First-principles data

Fr2Zn3F8 (C2/m) by DFT (r2SCAN) → volume 18 Å³ per atom
C5H8Cl8Nb2O5 (P21/c) by r2SCAN+D3(BJ)-ATM → volume 16 Å³ per atom [experiment: volume = 15.98 Å³/atom (173 K, diffraction)]
LaCuAuGe2 (F222) by PET-OMat-S (machine-learned potential) → volume 20 Å³ per atom
Cs3TbF6 (Fm-3m) by r2SCAN+rVV10 → volume 24 Å³ per atom [experiment: volume = 23.53 Å³/atom (diffraction)]
Y2PdAu3Ga4 (P-4m2) by DFT-PBEsol → volume 19 Å³ per atom
Mg2MoRh5B2 (P4/mbm) by DFT (r2SCAN) → volume 13 Å³ per atom
Rb3RhH6 (Fm-3m) by DFT (r2SCAN) → volume 16 Å³ per atom
CuMg5Cl12 (C2/m) by r2SCAN+rVV10 → volume 22 Å³ per atom
KSbS2 (C2/c) by BEEF-vdW → volume 32 Å³ per atom
AgTlS (P-6m2) by DFT (r2SCAN) → volume 24 Å³ per atom
TmAgTe2 (R-3m) by MACE-MPA-0 (machine-learned potential) → volume 29 Å³ per atom
Ga3InP3Sb (Amm2) by GFN1-xTB (tight binding) → volume 24 Å³ per atom
Rb2W2O3(O2)4·3H2O (P-1) by DFT (r2SCAN) → volume 12 Å³ per atom
AuI7 (P-1) by r2SCAN+rVV10 → volume 41 Å³ per atom
Y4N2Te3 (C2/m) by r2SCAN+rVV10 → volume 26 Å³ per atom
Sc3Si (P42/n) by DFT (r2SCAN) → volume 22 Å³ per atom
ZrTiPd2Si4 (P4mm) by r2SCAN+SOC → volume 15 Å³ per atom
Hf2Ru5AlB2 (P4/mbm) by DFT (r2SCAN) → volume 13 Å³ per atom
α-O (C2/m), at 3 GPa by PBEsol+D3(BJ) → volume 13 Å³ per atom
LaMgPd2 (Pmmn) by DFT (r2SCAN) → volume 22 Å³ per atom
Na3MgAs (P4/nmm) by DFT (r2SCAN) → volume 29 Å³ per atom
Li4TlBiO6 (P2/c) by DFT (r2SCAN) → volume 11 Å³ per atom
RaSrPb2O6 (Pmc21) by DFT (r2SCAN) → volume 16 Å³ per atom
LaCeO2Se (P3m1) by DFT (r2SCAN) → volume 20 Å³ per atom